First-principles data

At the the Bethe-Salpeter equation (on r2SCAN's bands) level, RbZrSF3 (No. 51) shows an E_b^BSE (lowest singlet exciton) of 0.846 eV, an energy of the first bright exciton relative to the lowest singlet exciton of 0.000 meV, an energy difference ΔE between the first non-dark singlet state and the lowest singlet state of 0.000 meV, a total oscillator strength of the lowest bright exciton of 1.43 per nm³, an oscillator strength of the first bright exciton along its strongest polarization direction of 4.3 per nm³ and an exciton singlet–triplet splitting of 181.3 meV.
Experiment gives BN (hBN, P63/mmc) an exciton binding energy of 149 meV (single crystal, optical absorption and cathodoluminescence). According to the Bethe-Salpeter equation (on r2SCAN's bands), BN (boron nitride) (No. 166) has an E_b^BSE (lowest singlet exciton) of 0.681 eV, an energy of the first bright exciton relative to the lowest singlet exciton of 31 meV, a total oscillator strength of the lowest bright exciton of 15.46 per nm³ and an exciton singlet–triplet splitting of 73.5 meV.
According to the Bethe-Salpeter equation (on r2SCAN's bands), Rb7Au3W2O8 (No. 8) has an E_b^BSE (lowest singlet exciton) of 1.393 eV, an energy of the first bright exciton relative to the lowest singlet exciton of 348 meV, an energy difference ΔE between the first non-dark singlet state and the lowest singlet state of 0.000 meV, a total oscillator strength of the lowest bright exciton of 0.58 per nm³, an oscillator strength of the first bright exciton along its strongest polarization direction of 1.7 per nm³ and an exciton singlet–triplet splitting of 621.4 meV.
According to the Bethe-Salpeter equation (on r2SCAN's bands), PSBr (No. 57) has an E_b^BSE (lowest singlet exciton) of 0.936 eV, an energy of the first bright exciton relative to the lowest singlet exciton of 195 meV and an exciton singlet–triplet splitting of 449.3 meV.
At the the Bethe-Salpeter equation (on r2SCAN's bands) level, CsCaHF2 (No. 123) shows an E_b^BSE (lowest singlet exciton) of 1.291 eV, an energy of the first bright exciton relative to the lowest singlet exciton of 0.000 meV, an energy difference ΔE between the first non-dark singlet state and the lowest singlet state of 0.000 meV, a total oscillator strength of the lowest bright exciton of 5.80 per nm³, an oscillator strength of the first bright exciton along its strongest polarization direction of 8.7 per nm³ and an exciton singlet–triplet splitting of 634.4 meV.
At the the Bethe-Salpeter equation (on r2SCAN's bands) level, 3R-YCuO2 shows an E_b^BSE (lowest singlet exciton) of 0.557 eV.
According to the Bethe-Salpeter equation (on r2SCAN's bands), BNH2 (Amm2) has an E_b^BSE (lowest singlet exciton) of 1.637 eV, an energy of the first bright exciton relative to the lowest singlet exciton of 0.000 meV, a total oscillator strength of the lowest bright exciton of 9.53 per nm³, an oscillator strength of the first bright exciton along its strongest polarization direction of 28.6 per nm³ and an exciton singlet–triplet splitting of 214.3 meV.
According to the Bethe-Salpeter equation (on r2SCAN's bands), K2(NH2)Br (Cmm2) has an E_b^BSE (lowest singlet exciton) of 0.965 eV, an energy of the first bright exciton relative to the lowest singlet exciton of 0.000 meV, a total oscillator strength of the lowest bright exciton of 0.70 per nm³, an oscillator strength of the first bright exciton along its strongest polarization direction of 2.1 per nm³ and an exciton singlet–triplet splitting of 292.7 meV.
At the the Bethe-Salpeter equation (on r2SCAN's bands) level, LuAlTeO6 (No. 149) shows an E_b^BSE (lowest singlet exciton) of 0.952 eV, an energy of the first bright exciton relative to the lowest singlet exciton of 168 meV, a total oscillator strength of the lowest bright exciton of 0.73 per nm³ and an exciton singlet–triplet splitting of 292.2 meV.
In the lab, Al2O3 (R-3c) shows an exciton binding of 0.13 eV (from a model of the critical points, by vacuum ultraviolet spectroscopy). At the the Bethe-Salpeter equation (on r2SCAN's bands) level, alpha-aluminum(III) oxide (No. 167) shows an E_b^BSE (lowest singlet exciton) of 0.512 eV, an energy of the first bright exciton relative to the lowest singlet exciton of 0.000 meV, a total oscillator strength of the lowest bright exciton of 2.20 per nm³ and an oscillator strength of the first bright exciton along its strongest polarization direction of 6.6 per nm³.
According to the Bethe-Salpeter equation (on r2SCAN's bands), Li2VO2N (No. 36) has an E_b^BSE (lowest singlet exciton) of 1.044 eV, an energy of the first bright exciton relative to the lowest singlet exciton of 15 meV, a total oscillator strength of the lowest bright exciton of 3.58 per nm³ and an exciton singlet–triplet splitting of 83.9 meV.
At the the Bethe-Salpeter equation (on r2SCAN's bands) level, Na2HfSe3 (No. 162) (gap: G0W0) shows an E_b^BSE (lowest singlet exciton) of 0.299 eV, an offset of the lowest optically bright exciton above S_1 of 2 meV, an energy difference ΔE between the first non-dark singlet state and the lowest singlet state of 2 meV, a total oscillator strength of the lowest bright exciton of 2.36 per nm³, an oscillator strength of the first bright exciton along its strongest polarization direction of 3.5 per nm³ and an exciton singlet–triplet splitting of 62.4 meV.